DFT results

In experiments on ZnFe2O4 (Fd-3m), the shear modulus is 62.5 GPa (single crystal, Hill average of ultrasonic elastic constants of Watanabe et al.), the C11 is 250.5 GPa (ultrasonic phase comparison) and the C12 is 148.4 GPa (ultrasonic phase comparison).
Task: estimate the r2SCAN+rVV10 result for spinel ZFO [Fd-3m].
Answer: isotropic shear modulus 69.8 GPa, E (polycrystalline average) 186 GPa, aggregate Poisson's ratio 0.334, C11 252 GPa, C12 156 GPa and C13 156 GPa